{"compound": "monoclinic Ni2Y5", "space_group": "C2/c", "method": "DFT-r2SCAN", "Y 4d PDOS per atom integrated over occupied states": 2.1, "Y 4d-band center vs. EF (occupied states) [eV]": -1.39, "Ni 3d PDOS per atom integrated over occupied states": 8.9, "Ni 3d-band center vs. EF (occupied states) [eV]": -2.06}
{"compound": "monoclinic C6H16Cl2GeN8", "space_group": "C2/c", "method": "r2SCAN+rVV10 shifted to the HSE06 gap", "refractive index n (λ → ∞)": 1.75, "optical dielectric constant": 3.05, "n at 589 nm": 1.78, "long-wavelength birefringence": 0.219, "birefringence (λ = 589 nm)": 0.240, "Abbe number (νd)": 33}
{"compound": "monoclinic BaCO3", "method": "DFT-r2SCAN", "volume per atom [Å³ per atom]": 16, "measured": "BaCO3 (Pnma): volume 15.23 Å³/atom (298 K, diffraction)"}
{"compound": "CaCuP", "space_group": "P63/mmc", "system": "holes", "method": "HSE06+SOC", "max. power factor/τ (T = 300 K) [×10¹⁰ W/(m K² s)]": 5.1, "max. power factor/τ (T = 600 K) [×10¹⁰ W/(m K² s)]": 15, "max. power factor/τ (T = 900 K) [×10¹⁰ W/(m K² s)]": 27}
{"compound": "monoclinic CdSiAsP", "space_group": "Cc", "system": "at 600 K", "method": "DFT-r2SCAN", "frequency at 50% cumulative lattice thermal conductivity for 100 nm grains [cm-1]": 45, "frequency at 90% cumulative lattice thermal conductivity for 100 nm grains [cm-1]": 160}
{"compound": "rhombohedral NiPd3Sb8", "space_group": "R-3", "system": "neutral antimony-on-palladium antisite, 24-atom cell", "method": "DFT-PBEsol", "density of states within about 0.4 eV of the Fermi energy [states/eV per atom]": 0.398}
{"compound": "orthorhombic K3PH6", "space_group": "Cmc21", "method": "DFT-r2SCAN", "computed smallest direct gap [eV]": 3.32}
{"compound": "tetragonal In2ZnLa3", "space_group": "P4/mmm", "method": "DFT-r2SCAN", "formation energy per atom [eV per atom]": -0.5}
{"compound": "orthorhombic NiZrHf", "space_group": "Fddd", "method": "DFT-r2SCAN", "formation energy per atom [eV per atom]": -0.3}
{"compound": "monoclinic GeSiSe3", "space_group": "C2/m", "system": "fluorine-for-selenium substitution, site 4i at 0.31 0 0.12, in the growth that favours it most", "method": "r2SCAN+rVV10 with HSE06 band edges", "E_form (EF at midgap) [eV]": 1.03}
{"compound": "TlPF6", "space_group": "R-3m", "method": "DFT-r2SCAN", "mean Bader effective charge QB of Tl [e]": 0.95, "mean Bader effective charge QB of P [e]": 3.99, "mean Bader effective charge QB of F [e]": -0.82}
{"compound": "tetragonal AlBaGeF", "space_group": "P4/nmm", "system": "at 300 K", "method": "DFT-r2SCAN", "median free path ℓ of the phonons that carry heat [nm]": 20, "v_median of heat-carrying phonons [km/s]": 2.0, "median τ of heat-carrying phonons [ps]": 11}
{"compound": "trigonal TiGdSbO6", "space_group": "P312", "method": "Boltzmann equation in r2SCAN", "ratio of coherence conductivity κc to total lattice thermal conductivity κL at 300 K (BTE with the r2SCAN functional) [%]": 3.36, "mean relative phonon linewidth at 300 K (BTE, r2SCAN) [%]": 1.75}
{"compound": "monoclinic ErO2H2Cl", "space_group": "P21/m", "system": "holes", "method": "DFT-HSE06", "max. power factor/τ (T = 300 K) [×10¹⁰ W/(m K² s)]": 7.9, "max. power factor/τ (T = 600 K) [×10¹⁰ W/(m K² s)]": 21, "max. power factor/τ (T = 900 K) [×10¹⁰ W/(m K² s)]": 35}
{"compound": "tetragonal AuZrSc2N", "space_group": "P4/mmm", "method": "DFT-r2SCAN", "interband contribution to ε2 at 0.5 eV": 31, "interband contribution to ε2 at 0.75 eV": 19, "interband contribution to ε2 at 1 eV": 17, "interband contribution to ε2 at 1.25 eV": 17, "interband contribution to ε2 at 1.5 eV": 15, "interband contribution to ε2 at 2 eV": 16}
{"compound": "orthorhombic SnCa2", "system": "hydrogen interstitial", "method": "DFT-HSE06", "(0/−) thermodynamic transition level above the valence band edge [eV]": 0.00, "(0/−) thermodynamic transition level below the conduction band edge [eV]": 0.39}
{"compound": "triclinic Cu4P3Se4", "space_group": "P-1", "method": "DFT-r2SCAN", "vibrational Helmholtz free energy at 50 K [meV/atom]": 34, "vibrational Helmholtz free energy at 100 K [meV/atom]": 29, "vibrational Helmholtz free energy at 200 K [meV/atom]": 8, "vibrational Helmholtz free energy at 298 K [meV/atom]": -23, "vibrational Helmholtz free energy at 600 K [meV/atom]": -160, "vibrational Helmholtz free energy at 1000 K [meV/atom]": -401}
{"compound": "TaRu3", "space_group": "R-3m", "system": "(10-11) surface, ending in 2 Ru over TaRu", "method": "DFT-r2SCAN", "WF [eV]": 4.6}
{"compound": "monoclinic Re2W2TeSSe6", "space_group": "Pm", "method": "SCAN", "remark": "doubtful: it includes the strain energy of another functional's geometry", "ΔE_mix vs. Pmn21 WReSSe3 and Pmn21 WReTeSe3 [meV/atom]": 1.318}
{"compound": "trigonal Al2InAs3", "space_group": "P3m1", "system": "germanium-for-arsenic substitution (site 2 of 6), 1 in 24", "method": "DFT-PBEsol", "remark": "doubtful: the moment doesn't fit the electron count, so bands are partly filled on this k-mesh", "total spin moment per cell [μ_B]": 0.519, "maximum site-projected spin moment [μ_B]": 0.040}
{"compound": "monoclinic Sn2CaRb2Se4", "space_group": "C2/m", "method": "r2SCAN+rVV10 shifted to the HSE06 gap", "computed absorption threshold measured from the band-gap energy [eV]": 0.13, "absorption threshold for vertical transitions at α = 10 μm⁻¹ [eV]": 1.86, "theoretical maximum power conversion efficiency of a 0.5 μm thick solar cell from direct absorption [%]": 28.1}
{"compound": "Ge2SiO6", "space_group": "C2/c", "system": "neutral Si vacancy, Si-rich", "method": "DFT-r2SCAN", "E_f (unrelaxed) [eV]": 15.89, "ΔM_tot [μ_B]": 2}
{"compound": "Ba(NO3)Cl", "space_group": "Pnma", "system": "F on O's site, site 8d at 0.07 0.55 0.35", "method": "r2SCAN with HSE06 band edges", "remark": "further charges may be stable", "(0/−) thermodynamic transition level above the valence band edge [eV]": 3.06, "(0/−) thermodynamic transition level below the conduction band edge [eV]": 1.84}
{"compound": "tetragonal CuLiPb2S2F2", "space_group": "P-4m2", "method": "HSE12", "computed VBM–CBM gap [eV]": 2.2}